Simulation summary

La2BiTh2O3NTe in Pmm2 by hybrid DFT (HSE06) (remark: without spin-orbit coupling) -> calculated bandgap 0.6 eV
SrTa4S8 in P-1, triclinic by r2SCAN+rVV10 -> calculated bandgap 0.0 eV
ScWN3 in Ama2, orthorhombic by evGW0@PBEsol -> calculated bandgap 2.2 eV
Ti3Pt2Au in P4/mmm, tetragonal, lattice fixed to that of Sc3Pt2Au by PBEsol+DMFT -> calculated bandgap 0.0 eV
RbKSi6As6 in Pm, monoclinic by hybrid DFT (HSE06) -> calculated bandgap 1.5 eV
Sc7GeS5 in Cmcm by hybrid DFT (HSE06) -> calculated bandgap 0.0 eV
Ag2SnSTeSe in Cc, monoclinic by AM05 -> calculated bandgap 0.0 eV
Mo2AsP in Pmc21 by optB88-vdW -> calculated bandgap 0.0 eV
ZrTiN in C2/m by hybrid DFT (HSE06) -> calculated bandgap 0.0 eV
Cs2Be3Se4 in Ibam, orthorhombic by hybrid DFT (HSE06) -> calculated bandgap 3.5 eV
Fr3H2I in P-3m1, trigonal by hybrid DFT (HSE06) -> calculated bandgap 3.3 eV
SrMg2In9 in P4/mmm, tetragonal by DFT (r2SCAN) -> calculated bandgap 0.0 eV
In3AsSb2 in P3m1, trigonal, lattice fixed to that of In3PSb2 by DFT (r2SCAN) -> calculated bandgap 0.0 eV
Cs2PdPt2S4 in Fmmm, orthorhombic by r2SCAN+rVV10 -> calculated bandgap 1.1 eV
C6H7FO3 in P1, triclinic, at 4 GPa by DD-r2SCANH -> calculated bandgap 9.0 eV
CrSb3(PO4)6 in R3, rhombohedral by r2SCAN+U -> calculated bandgap 2.8 eV
C2H8Cl2N4O2Zn in P-1 by DD-RSH-CAM -> calculated bandgap 8.9 eV
Mo3MnAl2C2 in P3m1, trigonal by DFT (PBEsol) -> calculated bandgap 0.0 eV
Cs3LiMoWO8 in P3m1, trigonal by hybrid DFT (HSE06) -> calculated bandgap 5.9 eV
RbNp(PO4)2 in P-3, trigonal by hybrid DFT (HSE06) -> calculated bandgap 3.1 eV
CaCu2Ga8 in I4/mmm, tetragonal by DFT (r2SCAN) -> calculated bandgap 0.0 eV
Ga5Al2 in C2/c, monoclinic by DFT (r2SCAN) -> calculated bandgap 0.0 eV
NbS2IBr in P-1, triclinic by DD-PBE0+SOC -> calculated bandgap 2.5 eV
Ca2HgNP in P4/mmm, tetragonal by TM -> calculated bandgap 0.0 eV
PuTl3 in Pm-3m, cubic, +4.5% equibiaxial strain in (111) by r2SCAN+SOC -> calculated bandgap 0.0 eV
C12H16B2Mg in P2_1/c, monoclinic by r2SCAN+rVV10 -> calculated bandgap 3.4 eV
C6H7N3O in C2/c, monoclinic by hybrid DFT (HSE06) -> calculated bandgap 3.6 eV
Ca(OH)Cl·4H2O in P-1 by r2SCAN+rVV10 -> calculated bandgap 5.3 eV
Ba2CaFeO6 in Fm-3m, cubic by hybrid DFT (HSE06) -> calculated bandgap 0.0 eV
Zn3HgSSe3 in Pm, monoclinic by hybrid DFT (HSE06) -> calculated bandgap 1.6 eV
monoclinic ZnAs2, using the r²SCAN-relaxed structure by an optimally tuned hybrid with spin-orbit coupling -> calculated bandgap 0.9 eV [expt.: band gap = 1.05 eV (monoclinic, exciton optical spectroscopy)]
Rb2KTcO4 in I-4, tetragonal by WC -> calculated bandgap 0.7 eV